{"formula": "MoTe2", "sg": "P-6m2", "case": "at 300 K", "xc": "r2SCAN+rVV10", "κph ∥ a [W m-1 K-1]": 26, "b-direction phonon thermal conductivity kph [W m-1 K-1]": 26, "lattice thermal conductivity κl in the c direction [W m-1 K-1]": 0.96, "expt.": "MoTe2 (P63/mmc): thermal conductivity = 19 W/(m K) (single crystal, in the basal plane, 300 K, beam-offset TDTR), thermal conductivity = 2.5 W/(m K) (single crystal, along c, 300 K, TDTR)"}
{"formula": "IrSbP", "sg": "P21/c", "case": "at 600 K", "xc": "r2SCAN meta-GGA", "κph ∥ a [W m-1 K-1]": 15, "b-direction phonon thermal conductivity kph [W m-1 K-1]": 16, "lattice thermal conductivity κl in the c direction [W m-1 K-1]": 17}
{"formula": "rhombohedral Ca3Al2(SeO3)6", "sg": "No. 167", "case": "at 300 K", "xc": "r2SCAN meta-GGA", "κ_lat [W m-1 K-1]": 3.1, "lattice thermal conductivity without isotope scattering [W m-1 K-1]": 3.1, "phonon thermal conductivity for a grain size of 100 nm [W m-1 K-1]": 2.2, "lattice thermal diffusivity (D_lat) [mm²/s]": 1.4, "constant-volume volumetric heat capacity ρc_v [MJ/(m³ K)]": 2.27, "heat-capacity-weighted phonon–phonon linewidth in per cent of frequency": 1.8}
{"formula": "tetragonal Ge3O4", "sg": "No. 135", "case": "at 600 K", "xc": "r2SCAN meta-GGA", "κ_lat [W m-1 K-1]": 4.7, "lattice thermal conductivity without isotope scattering [W m-1 K-1]": 4.7, "phonon thermal conductivity for a grain size of 100 nm [W m-1 K-1]": 3.4, "lattice thermal diffusivity (D_lat) [mm²/s]": 1.6, "constant-volume volumetric heat capacity ρc_v [MJ/(m³ K)]": 2.96, "heat-capacity-weighted phonon–phonon linewidth in per cent of frequency": 4.3}